Calculated properties

Q: What does DFT-PBEsol give for the Ni₂Co₅Fe₂Si (110) surface (#123) (film thickness 5.2 Å)?
A: The work function Φ is 4.9 eV.

When RhSb3 (Im-3) is measured, the formation enthalpy is -135.2 kJ/mol (powder, high-temperature direct synthesis calorimetry).
Task: estimate the revPBE result for RhSb3 (Im-3).
Answer: formation enthalpy -0.4 eV per atom